Simulation summary

r²SCAN+rVV10 shifted to the HSE06 gap gives trigonal Br1 Cl7 Zr3 (P3m1) a calculated absorption onset relative to the band gap of 0.02 eV, a photon energy hν at the 10 per micron onset of direct absorption of 1.82 eV, an α_dir(589 nm) of 1.6 per μm and an ideal PCE at 0.5 μm absorber thickness (direct transitions only) of 26.1 %.
r²SCAN+rVV10 with HSE06 band edges predicts that ZrO2(100) (polar orthorhombic hafnia type) covered by W(110) has an electron barrier height of 1.41 eV.
r2SCAN meta-GGA gives tetragonal Lu-Ag compound LuAg2 (I4/mmm) a ħω_p (intraband, unscreened) of 5.02 eV, a minimum unscreened ħω_p over polarizations of 4.79 eV, a lowest-energy plasmon of 10.98 eV, a total solar absorptance of an opaque surface of 47 %, a visible light transmission (VLT) through a 10 nm film of 32 % and a spectral width of the hyperbolic regime of 0.00 eV.
r2SCAN meta-GGA predicts that orthorhombic Sc-Zr-Rh compound Sc5ZrRh6 (Cmmm) has a lattice parameter a of 4.518 Å, a unit-cell parameter b of 13.56 Å, a unit cell dimension c of 6.576 Å, a ρ of 7.693 g cm⁻³, an average nearest-neighbor distance of 2.784 Å and a closest atom–atom distance of 2.780 Å.
r2SCAN meta-GGA predicts that pseudowollastonite-type strontium metasilicate (-1% (010) biaxial strain) has an electron effective mass of 0.47 m0.
r²SCAN + spin-orbit coupling gives p-type carriers in orthorhombic C1 N4 Sr4 (Pnma) (remark: The undoped crystal's own electrons and holes change the coefficient by 10 μV/K or more up to 10¹⁸ per cm³ at 900 K, and the second set's often at heavier doping and lower temperature too. Those values hang on the gap, and on giving electrons and holes the same relaxation time. r2SCAN usually makes a gap too narrow; The holes are so heavy that they may hop rather than move in bands, which the calculation assumes) a Seebeck coefficient at 600 K and a carrier concentration of 1e+18 cm⁻³ of 764 μV/K, a Seebeck coefficient at 600 K and a carrier concentration of 1e+19 cm⁻³ of 566 μV/K, a Seebeck coefficient at 600 K and a carrier concentration of 1e+20 cm⁻³ of 368 μV/K and a Seebeck coefficient at 600 K and a carrier concentration of 1e+21 cm⁻³ of 171 μV/K.
r²SCAN with HSE06 band edges gives a substitutional fluorine impurity at the oxygen site in tetragonal KAgO (potassium silver oxide) (I4/mmm) (growth conditions giving the lowest defect formation energy) a defect formation energy of the +1 charge state for EF at the valence band edge of 0.81 eV, a defect formation energy of the 0 charge state for EF at the valence band edge of 2.74 eV and a defect formation energy of the -1 charge state for EF at the valence band edge of 5.06 eV.
Measurements on NiMoO4 (C2/m) find an ordered moment of 1.62 μB (for Ni, 1.5 K, neutron powder diffraction). DFT-LDA gives wolframite-type nickel molybdate (P2/c) (remark: not the ground state) a highest spin moment of any atom of 1.448 μ_B.
r2SCAN meta-GGA predicts that monoclinic La2 N7 P3 (C2/c) has an electron effective mass of 1.60 m0.
GGA-PBEsol gives a neutral vacancy on the aluminum sublattice (site 5 of 5) in monoclinic Ni-Al compound Ni2Al9 (P21/c) (calculated in a cell of 44 atoms) a density of states within about 0.4 eV of the Fermi energy of 0.320 states/eV per atom.
r²SCAN+U predicts that tetragonal Ba3Mn2O6 (barium manganese oxide) (I4/mmm) has an average atomic basin volume of barium from Bader analysis of 22.6 Å^3, an average atomic basin volume of manganese from Bader analysis of 9.8 Å^3 and an average atomic basin volume of oxygen from Bader analysis of 13.7 Å^3.
r2SCAN meta-GGA predicts that rhombohedral Ca-Ni-Sn compound CaNi2Sn (R-3m) has a magnitude of CQ(Ni) of 13.2 MHz, a frequency of the uppermost Ni NQR line of 6.59 MHz, an electric field gradient Vzz at Sn of 24.1 ×10²¹ V/m² and an EFG asymmetry parameter η at the Sn site of 0.00.
HSE06 hybrid DFT gives monoclinic C10H11CoNO8 (P21) a calculated Eg (direct) of 3.47 eV.
r²SCAN+rVV10 gives hexagonal Mg-Au-Ga compound MgAuGa (30-32) (P-62m) an electron work function of 4.01 eV.
r²SCAN+rVV10 gives (H3O)CdCl3 (Pnma) (remark: without LO-TO splitting) a highest optical phonon frequency at Γ of 3223 cm^-1.
BEEF-vdW predicts that monoclinic Au2 Ba1 S3 Se1 Si1 (C2) (C2 atomic arrangement with 50% mixed pairs) (remark: doubtful: it includes the strain energy of another functional's geometry) has an energy relative to the P1 ordering with 50% unlike pairs of -0.523 meV per atom.